DFT results

Within HSE, YSc2AlN4 (R-3m) (at 3 GPa) is found to have a computed smallest direct gap of 2.325 eV.
Within DFT-LDA, cubic platinum pernitride (Pa-3, No. 205) is found to have a computed smallest direct gap of 1.714 eV.
Within HSE, Cs2SnCl4Br2 (C2/m) is found to have a computed smallest direct gap of 3.369 eV.
CaSnZn2O4 (P2/m) was studied in HSE, where its computed smallest direct gap equals 1.624 eV.
Within r²SCAN, orthorhombic As2 Cs1 Mg3 P1 Zn1 (Pmm2, No. 25) ((010)-plane biaxial strain: -1%) is found to have a computed smallest direct gap of 1.348 eV.
Within WC, triclinic Li4 S6 Si1 Sn1 (P1, No. 1) is found to have a computed smallest direct gap of 2.442 eV.
Within HSE, cubic barium yttrium oxide (Fd-3m, No. 227) ((110)-plane biaxial strain: +0.75%) is found to have a computed smallest direct gap of 5.216 eV.
Within r²SCAN, hexagonal Ag1 C1 F1 O3 Sr1 (P-6m2, No. 187) (using the KSrCO3F cell parameters) is found to have a computed smallest direct gap of 2.064 eV.
Within WC, monoclinic Cl1 Ge1 N3 (P2_1/m, No. 11) (using the PbN3Cl cell parameters) is found to have a computed smallest direct gap of 2.406 eV.
GaAl4As4Sb (Imm2) (+1.5% biaxial strain in the (001) plane, other dimensions held) was studied in HSE, where its computed smallest direct gap equals 1.582 eV, its energy relative to the unstrained cell equals 5.220 meV/atom and its mean in-plane stress, positive in tension equals 2.371 GPa.
monoclinic Mg1 O2 Zn1 (C2/m, No. 12) was studied in PBEsol+D3, where its computed smallest direct gap equals 2.329 eV. Experiment gives Mg1 O2 Zn1 (alloy, P63mc) a band gap of 4.5 eV (film).
rhombohedral Al2 As3 In3 P2 (R3m, No. 160) ((0001)-plane biaxial strain: +1%) was studied in DFT-LDA, where its computed smallest direct gap equals 0.272 eV.
trigonal Ba1 O8 Ta2 Ti1 (P-3m1, No. 164) was studied in DD-r2SCANH, where its computed smallest direct gap equals 5.995 eV.
Within B3LYP, rock salt lead selenide (uniaxially strained by -1.2% along [111]) is found to have a computed smallest direct gap of 1.431 eV, an energy relative to the unstrained cell of 0.779 meV/atom and a uniaxial stress, positive in tension of -0.604 GPa. When unstrained PbSe (rocksalt, Fm-3m) is measured, the smallest direct gap is 0.29 eV (300 K).
In3Al4P4As3 (R3m) (at 4.5 GPa) was studied in vdW-DF-cx, where its computed smallest direct gap equals 1.128 eV.
Within GGA-PBEsol, cotunnite-type lead bromide (Pnma, No. 62) (pressure: 4 GPa) is found to have a computed smallest direct gap of 3.063 eV. Experiment gives PbBr2 (Pnma) at ambient pressure a band gap of 4.23 eV (from exciton spectrum).
Pb2AlNbO6 (Fm-3m) (+2.4% shear strain between [001] and [110]) was studied in PBEsol0, where its computed smallest direct gap equals 4.763 eV.
Within r²SCAN, orthorhombic Cs2 I3 Tl1 (Immm, No. 71) is found to have a computed smallest direct gap of 3.798 eV.
Within HSE, monoclinic Ag1 K1 P1 Rb1 (P2_1/m, No. 11) is found to have a computed smallest direct gap of 1.902 eV and a hole mass (harmonic mean over directions) of 2.293 m_e.
Within mTASK, cotunnite (lead chloride) is found to have a computed smallest direct gap of 5.960 eV. When PbCl2 (Pnma) is measured, the band gap is 4.88 eV (orthorhombic, 298 K).
Within HSE, tetragonal Ca2 Pt1 Se1 (P4/mmm, No. 123) (using the Ba2PtSe cell parameters) is found to have a computed smallest direct gap of 1.455 eV.
Within evGW@r2SCAN, BaSnF6 (Fm-3m) (-0.8% biaxial strain in the (111) plane) is found to have a computed smallest direct gap of 11.89 eV.
Within AM05, tetragonal B1 O4 V1 (I-4, No. 82) is found to have a computed smallest direct gap of 2.980 eV.
Within HISS+SOC, rhombohedral Ge1 Sb2 Se4 (R-3m, No. 166) (pressure: 0.5 GPa) is found to have a computed smallest direct gap of 0.368 eV.